DFT results

compound; symmetry; case; expt.; functional; remark; result
monoclinic InNb3O9; Pc; -; -; r²SCAN+rVV10; -; theoretical smallest valence-to-conduction band separation at the same k-point 3.09 eV
Tl2V5O13; I4mm; -; -; DFT-HSE06; -; "theoretical smallest valence-to-conduction band separation at the same k-point 2.59 eV; theoretical E_g^SOC 2.56 eV"
SnSiO3; P2/c; -; -; DFT-HSE06; -; "theoretical smallest valence-to-conduction band separation at the same k-point 3.51 eV; theoretical E_g^SOC 3.50 eV; density 4.27 g/cm³; ΔE vs. competing phases 49 meV/atom"
monoclinic O5Y4; P2; spin-restricted; -; DFT-r2SCAN; -; theoretical smallest valence-to-conduction band separation at the same k-point 0.29 eV
monoclinic BaEr4O17Si5; P21/m; -; -; DFT-HSE06; 4f levels left out; theoretical smallest valence-to-conduction band separation at the same k-point 6.67 eV
triclinic Ga2MgSe2Te2; P1; -; -; DFT-HSE06; -; "theoretical smallest valence-to-conduction band separation at the same k-point 2.50 eV; theoretical E_g^SOC 2.33 eV; theoretical smallest direct gap including spin–orbit coupling (SOC) 2.33 eV"
trigonal F6NaPuTl; P-31c; -; -; DFT-r2SCAN; -; "theoretical smallest valence-to-conduction band separation at the same k-point 1.47 eV; theoretical E_g^SOC 1.26 eV"
rhombohedral In2MgN2; R-3m; -; -; GW (G0W0@r²SCAN); -; "theoretical smallest valence-to-conduction band separation at the same k-point 1.05 eV; VBM quasiparticle weight Z 0.73; renormalisation factor Z at the conduction-band minimum 0.77; theoretical E_g^SOC 1.00 eV; theoretical smallest direct gap including spin–orbit coupling (SOC) 1.06 eV"
trigonal O2SeY2; P-3m1; -; -; DFT-HSE06; -; theoretical smallest valence-to-conduction band separation at the same k-point 3.43 eV
trigonal Ga5HfO14Y3; P321; -; -; DFT-HSE06; -; "theoretical smallest valence-to-conduction band separation at the same k-point 5.51 eV; theoretical E_g^SOC 5.50 eV; theoretical smallest direct gap including spin–orbit coupling (SOC) 5.51 eV"
monoclinic C5H6O3; P21/c; -; -; DFT-HSE06; -; "theoretical smallest valence-to-conduction band separation at the same k-point 5.62 eV; theoretical E_g^SOC 5.53 eV"
rocksalt HRb; Fm-3m; -; optical gap 4.91 eV (at an unstated temperature, by optical transmission); LAK; -; theoretical smallest valence-to-conduction band separation at the same k-point 3.29 eV
orthorhombic Ba6Mn5O16; Cmce; -; -; DFT-HSE06; -; theoretical smallest valence-to-conduction band separation at the same k-point 3.71 eV
orthorhombic Li10Mg3N10Zn7; C222; -; -; DFT-HSE06; -; theoretical smallest valence-to-conduction band separation at the same k-point 2.45 eV
monoclinic CsH2O8P2Sc; P21/c; -; -; DFT-r2SCAN; -; theoretical smallest valence-to-conduction band separation at the same k-point 5.61 eV
monoclinic S2SbTeTl3; Cm; -; -; DFT-HSE06; -; "theoretical smallest valence-to-conduction band separation at the same k-point 1.46 eV; theoretical E_g^SOC 0.89 eV"
Bi4O5S; Ccc2; -; -; r²SCAN+rVV10; -; theoretical smallest valence-to-conduction band separation at the same k-point 1.21 eV
orthorhombic AsCaPSrZn; Cmc21; -; -; DFT-r2SCAN; -; theoretical smallest valence-to-conduction band separation at the same k-point 1.31 eV
cubic GeIn4S4; Pa-3; -; -; DFT-HSE06; -; theoretical smallest valence-to-conduction band separation at the same k-point 2.02 eV
monoclinic AsNiO6Zn2; C2/c; -; -; DFT-HSE06; -; theoretical smallest valence-to-conduction band separation at the same k-point 2.67 eV
Cs4GeSe4; P42/nmc; -; -; DFT-HSE06; -; "theoretical smallest valence-to-conduction band separation at the same k-point 2.95 eV; theoretical E_g^SOC 2.88 eV"
monoclinic Br2SZn; P2; -; -; DFT-HSE06; -; theoretical smallest valence-to-conduction band separation at the same k-point 3.95 eV
orthorhombic NbO9RbTi3; Pmn21; -; -; DFT-HSE06; -; "theoretical smallest valence-to-conduction band separation at the same k-point 4.38 eV; theoretical E_g^SOC 4.09 eV"
triclinic C12H13CuNO3; P-1; -; -; DFT-HSE06; -; theoretical smallest valence-to-conduction band separation at the same k-point 2.99 eV
Cs2GeSe3; C2/m; -; -; DFT-HSE06; -; theoretical smallest valence-to-conduction band separation at the same k-point 2.78 eV
monoclinic Cl4In2Sr; C2/m; -; -; DFT-HSE06; -; "theoretical smallest valence-to-conduction band separation at the same k-point 3.53 eV; theoretical E_g^SOC 3.31 eV"
calcium ferrite-type Al2CaO4; Pnma; -; -; GW (G0W0@r²SCAN); -; "theoretical smallest valence-to-conduction band separation at the same k-point 8.36 eV; VBM quasiparticle weight Z 0.81; renormalisation factor Z at the conduction-band minimum 0.85"
tetragonal FI5PaRb2; I4mm; -; -; DFT-HSE06; -; theoretical smallest valence-to-conduction band separation at the same k-point 3.10 eV
Cs2ZrBi2; Ibam; -; -; r²SCAN+rVV10; -; "theoretical smallest valence-to-conduction band separation at the same k-point 0.52 eV; theoretical E_g^SOC 0.35 eV"
KMgCl3; P4/mbm; -; -; DFT-HSE06; -; "theoretical smallest valence-to-conduction band separation at the same k-point 6.31 eV; theoretical E_g^SOC 5.98 eV"
hexagonal BiCuSr; P63/mmc; -; -; DFT-HSE06; -; "theoretical smallest valence-to-conduction band separation at the same k-point 0.25 eV; theoretical E_g^SOC 0.00 eV"
monoclinic Cl2Fe2O3Te; P21/m; -; -; DFT-HSE06; -; "theoretical smallest valence-to-conduction band separation at the same k-point 3.25 eV; theoretical E_g^SOC 3.21 eV"